First-principles data

compound	space group	case	functional	remark	result	expt.
CuOsO4	P2/c, #13	-	r²SCAN	-	volume 10.5 Å³ per atom	-
Al2NP	R3m, #160	neutral point defect v_Al (4-fold site), vs. pure elements, 28 atoms/cell	LDA	-	formation energy 1.70 eV	-
K2NaSb	Cmcm, #63	element: Na	PBEsol, harmonic	-	root-mean-square displacement of Na along one axis at 298 K by PBEsol 0.227 Å	-
rock-salt ScS	Fm-3m	(110) surface, 10.9 Å film	PBEsol	-	surface energy 1.09 J/m²	-
LaOs4B4	P42/n, #86	-	r²SCAN	-	net magnetic moment 0.00 μB per atom	-
P4O9	Pm, #6	gap: own, wavelength: 589, thickness: 500	r²SCAN with independent particles and r²SCAN's gap	-	spread of the onset of absorption between polarisations 1.57 eV; absorption coefficient at 589 nm 0.00 per μm; limiting solar efficiency of a film 500 nm thick 0.0 %; electronic permittivity by independent particles 2.99; Abbe number 29.8	-
TbNiGe2	Cmcm, #63	-	r²SCAN	-	formation energy -0.77 eV per atom	-
rock-salt YS	Fm-3m, #225	-	PBE	without LO-TO splitting	highest zone-center phonon frequency 282 cm⁻¹	-
BaYb2F8	C2/m, #12	-	PBE	-	formation energy -3.71 eV per atom	-
rock-salt ZrC	-	at 4 GPa	PBEsol	-	lattice constant a 4.644 Å; density 6.847 g/cm³; mean distance to the nearest neighbour 2.322 Å; shortest distance from C to its first shell of neighbours 2.322 Å; longest distance from C to its first shell of neighbours 2.322 Å; change in volume -1.620 %	ZrC (face-centred cubic, Fm-3m) at ambient pressure: a = 4.69 Å; ZrC (fcc, Fm-3m) at ambient pressure: density = 6.46 g/cm³
antifluorite Na2Se	-	(001)-plane biaxial strain: +2%	PBE	-	volume 27.4 Å³ per atom	unstrained Na2Se (Fm-3m): volume = 26.31 Å³/atom (diffraction)
SrCd4Ge3	P4/mmm	-	r²SCAN	-	highest vibration at Γ, without the longitudinal shift 225 cm⁻¹; lowest optical vibration 30 cm⁻¹; frequency of Sr in step with its own copies 80 cm⁻¹	-
ThTiO4	I41/amd, #141	-	r²SCAN	-	volume 14.9 Å³ per atom	-
CaSm4Ni2B6	R-3m, #166	-	r²SCAN	-	formation energy -0.45 eV per atom	-
RbGdPt6B2	P6/mmm, #191	-	r²SCAN	-	shear modulus 29 GPa; Young's modulus 72 GPa	-
HFeSe2	Pnnm	(010) surface, 5.9 Å film	PBE	-	surface energy 0.25 J/m²	-
TaN	P-62m, #189	at 3 GPa	PBEsol	-	volume 11.1 Å³ per atom	TaN (P-62m) at ambient pressure: volume = 11.34 Å³/atom (diffraction)
CrB-type CaSi	Cmcm	at 2 GPa	PBE	-	volume 23.0 Å³ per atom	CaSi (Cmcm) at ambient pressure: volume = 24.22 Å³/atom (diffraction)
LiMg4Sb3	R-3m	-	mBJ	-	theoretical excess of the least direct gap over the band gap in mBJ 0.81 eV	-
Ti4VGaTe2	I4/mcm, #140	-	r²SCAN	-	density 6.89 g/cm³; energy above competing phases 63 meV/atom; cohesive energy 4.38 eV/atom; states at Fermi level 0.89 per eV per atom	-
Ti5NiBPb2	Amm2	-	PBE	-	density of states within about 0.4 eV of the Fermi level 1.058 states/eV per atom; spin polarisation near the Fermi level -5.96 %; largest spin moment on one atom 0.376 μB	-
UO2(OH)2·H2O	Pnc2, #30	-	r²SCAN+D4	-	theoretical least direct gap 2.94 eV	-
AcZn3N3	R-3c, #167	-	HSE06	-	net magnetic moment 0.00 μB per atom	-
ordered WTe1.5Se0.5	Pmn21, #31	NSP calculation	r²SCAN+rVV10	-	density 9.09 g/cm³; cohesive energy 4.73 eV/atom; states at Fermi level 0.176 per eV per atom	-
Ca2Pb7F18	P42/mnm, #136	-	PBEsol	-	formation energy -2.68 eV per atom	-
Mo3InSe3	P63/m, #176	+3% [11-20] uniaxial strain, lateral dimensions fixed	PBE	-	mean distance to the nearest neighbour 2.748 Å; shortest distance from Se to its first shell of neighbours 2.627 Å; longest distance from Se to its first shell of neighbours 2.714 Å	-
MnCr2O6	P42/mnm, #136	double counting: following, kelvin: 600	PBEsol+DMFT at 600 K	-	magnetic ions' share of the states at the poorer edge of the gap by DMFT, taken as 0 if there is no gap or a wide band sets it 0.0 %	-
V3Mo2O13	C2/m	-	r²SCAN+U	-	largest atomic moment 0.78 μB; magnetisation 0.00 T; lead of parallel spins over the best other order -35 meV per magnetic atom	-
CuIrS3	Cmc21, #36	-	r²SCAN	-	theoretical band gap 0.49 eV	-
Ti3Sb	Pm-3n, #223	-	PW91	-	density of states within about 0.2 eV of the Fermi level 1.624 states/eV per atom	-
(001)-oriented Rh5AuGa4 surface	P4/mmm, #123	-	learned potential, on a structure that it relaxed and DFT didn't	-	adsorption energy of N by a learned potential, on a structure that it relaxed and DFT didn't 0.50 eV; adsorption energy of O by a learned potential, on a structure that it relaxed and DFT didn't 1.28 eV; adsorption energy of N less that of O by a learned potential, on a structure that it relaxed and DFT didn't -0.78 eV	-
ordered Sc0.5Al0.5N	P3m1, #156	(0001)-plane biaxial strain: +2.4%	SevenNet-l3i5 (machine-learned potential)	-	lowest optical phonon at the zone centre (negative if imaginary) 211.0 cm⁻¹	-